Calculated properties

Zn2SiS4 in I-42m, p-type transport | HSE06 + spin-orbit coupling | Seebeck coefficient (1e+18 cm⁻³ doping, 900 K) 788 μV/K | Seebeck coefficient (1e+19 cm⁻³ doping, 900 K) 590 μV/K | Seebeck coefficient (1e+20 cm⁻³ doping, 900 K) 394 μV/K | Seebeck coefficient (1e+21 cm⁻³ doping, 900 K) 209 μV/K
ScTa4S8 in P6_3/mmc | r2SCAN | ρλ along the worst axis 91.1 ×10⁻¹⁶ Ω m²
orthoferrite SmFeO3 in Pnma | r2SCAN | average spin moment per Fe atom including induced moments 4.72 μ_B
BaThBr6 in Pmma, p-type transport | r2SCAN + spin-orbit coupling | Seebeck coefficient (1e+18 cm⁻³ doping, 600 K) 718 μV/K | Seebeck coefficient (1e+19 cm⁻³ doping, 600 K) 520 μV/K | Seebeck coefficient (1e+20 cm⁻³ doping, 600 K) 324 μV/K | Seebeck coefficient (1e+21 cm⁻³ doping, 600 K) 144 μV/K
C6H8N2O6 in C2/c | r2SCAN+rVV10 | shortest H–O distance 0.97 Å | shortest C–H distance 1.08 Å | shortest C–O distance 1.22 Å | shortest C–N distance 1.33 Å
Mg2VN3 in Cmc2_1, Mg self-interstitial (Mg_i) | r2SCAN with HSE06 band edges (remark: further charges may be stable) | zero-phonon transition energy for hole capture by the q = +1 defect 2.10 eV | Franck–Condon relaxation energy on hole trapping by the +1 charge state 0.38 eV | average phonon energy ⟨ħω⟩ for hole trapping at a defect of charge +1 90 meV | lower bound on the electron–phonon coupling strength (Huang–Rhys S) for hole capture at defect charge +1 4.2 | classical hole capture barrier (q = +1) 1.92 eV | PL peak position for radiative hole capture by the +1 charge state 1.72 eV
IrSn2/SiGe(001) | r2SCAN | interface energy per unit area 0.70 J/m2
Au6ZnSb in C2/m | r2SCAN | average QTAIM charge of Au -0.22 e | average QTAIM charge of Zn 0.68 e | average QTAIM charge of Sb 0.67 e
LiAl(NH2)4 in P2_1/c | r2SCAN+rVV10 | E_hull 0.0 meV atom⁻¹ | cohesion energy 3.71 eV/atom | theoretical density 1.39 g/cm^3
MgCd2S2Se in Imm2, at p = 2 GPa | PET-MAD-S 1.6+D3(BJ) (machine-learned potential) | lowest optical phonon frequency at Γ (imaginary shown as negative) 43.74 cm⁻¹
BaGeSe2 in Pmc2_1 | r2SCAN+rVV10 and r2SCAN | mean energy of the longitudinal polar phonons 20 meV
La2Ag2Zn3 in C2/m | r2SCAN | nearest-neighbour spacing d(Zn–Zn) 2.55 Å | shortest Ag–Zn distance 2.74 Å | shortest La–Ag distance 3.10 Å
GaN, Ga–P complex (Ga_i–P_N) | r2SCAN | E_b for (P_N–Ga_i)⁺³ formed from P_N⁰ + Ga_i⁺³ (positive = bound) 0.57 eV | E_b for (P_N–Ga_i)⁺¹ formed from P_N⁰ + Ga_i⁺¹ (positive = bound) 0.63 eV
AgMnPO4 in P-1 | r2SCAN+U | density-of-states mass of conduction electrons 0.54 m0 | effective density of states in the conduction band at room temperature 9.9e+18 cm^-3 | gap to the next-higher conduction band in the same spin channel 1.04 eV | hole effective mass 7.2 m0 | density-of-states mass m_d* for holes 6.2 m0 | effective DOS N_v (T = 300 K) 3.8e+20 cm^-3
Mg3NSb in Pm-3m, at 6 GPa | PBEsol | lowest optical phonon frequency at Γ (imaginary shown as negative) 173.4 cm⁻¹ | direction-averaged lattice contribution to the thermal conductivity at room temperature 11.11 W/mK | lattice thermal conductivity (κ_xx + κ_yy + κ_zz)/3 at room temperature with one isotope per element 11.50 W/mK
ScHfGa3 in Cmcm | r2SCAN | cell volume per atom 17.8 Å³ per atom
Te3SeO8 in P-1 | the Bethe-Salpeter equation (on r2SCAN's bands) | BSE binding energy of the lowest singlet exciton 0.454 eV | singlet–triplet energy gap ΔE_ST 230.3 meV | first bright exciton's oscillator strength in its most strongly absorbed polarisation 2.1 per nm³ | total oscillator strength density of the lowest-lying bright exciton 0.70 per nm³ | energy difference ΔE between the first non-dark singlet state and the lowest singlet state 0.000 meV | splitting between the lowest singlet and the lowest bright exciton 0.000 meV
La6OsPt2Cl3 in C2/m | r2SCAN+rVV10 | ε_2^inter(0.5 eV) 33 | ε_2^inter(0.75 eV) 24 | ε_2^inter(1 eV) 17 | ε_2^inter(1.25 eV) 8.9 | ε_2^inter(1.5 eV) 9.4 | ε_2^inter(2 eV) 5.1
D1a MoNi4, -3% (001) biaxial strain | HSE06 | calculated band-gap energy 0.00 eV [experiment: unstrained MoNi4 (I4/m): band gap = 0 eV (metallic, no gap)]
HfTiMoCu in F-43m | r2SCAN | Cu 3d orbital occupancy per atom 9.6 | centroid of the occupied Cu 3d PDOS (E_F = 0) -3.63 eV
CdCN2 in R-3m, Gd replacing Cd (Gd_Cd) | r2SCAN with HSE06 band edges | unpaired electron count excluding 4f shells at charge +1 0.00 | unpaired electron count excluding 4f shells at charge 0 1
Zr3N4 in Pnma | r2SCAN | κ_L along the highest-κ direction at room temperature (r2SCAN, BTE) 8.06 W/mK
Hf3PN in Cmcm | r2SCAN | B_0 194 GPa
PtSnSe in Pca2_1, Sb replacing Se (Sb_Se) | r2SCAN with HSE06 band edges | (−1/0) level relative to the valence band maximum 0.01 eV | (−1/0) level's depth below the conduction band minimum 0.64 eV
ordered AgAlSe0.5S1.5 in C2 | LDA | cell volume per atom 20.9 Å³ per atom
SrBiO2I in Cmcm | GW (G0W0@r2SCAN) | calculated lowest direct bandgap 5.01 eV | quasi-particle pole strength at the valence band top 0.78 | quasiparticle weight at the conduction band minimum 0.83 | calculated SOC-corrected band gap 4.40 eV | calculated SOC-corrected minimum direct gap 4.60 eV
YFeRuGe2 in I-4m2 | r2SCAN | average atomic basin volume of yttrium from Bader analysis 15.4 Å³ | average atomic basin volume of iron from Bader analysis 12.9 Å³ | average atomic basin volume of ruthenium from Bader analysis 19.4 Å³ | average atomic basin volume of germanium from Bader analysis 18.8 Å³
In0.1875Ga0.8125As0.625P0.375/In0.375Ga0.625As0.75P0.25 interface on GaAs(001) | HSE06 + spin-orbit coupling | conduction band offset E_c(second layer) − E_c(first layer) -0.205 eV | valence band offset E_v(first layer) − E_v(second layer) -0.158 eV | calculated band gap of the first layer 1.461 eV | calculated band gap of the second layer 1.098 eV
Fe21Al2B6 in Fm-3m | r2SCAN | maximum local magnetic moment 3.05 μ_B | magnetic polarization J 1.91 T | modulus of the electron spin polarization P(E_F) 28 % | energy change from FM to the most stable non-FM ordering 47 meV per magnetic atom
YCu3Cr4O12 in Im-3 | PBEsol+DMFT at 600 K | magnetic-ion character at the poorer band edge in DMFT, set to 0 if gapless or if a wide band determines the gap 0.00 %
ReFeB2 in Amm2 | r2SCAN | net magnetization 0.56 μB/atom
Ba2Pd4BiSb3 in P-4m2 | r2SCAN+rVV10 | ρλ along the worst axis 72.5 ×10⁻¹⁶ Ω m²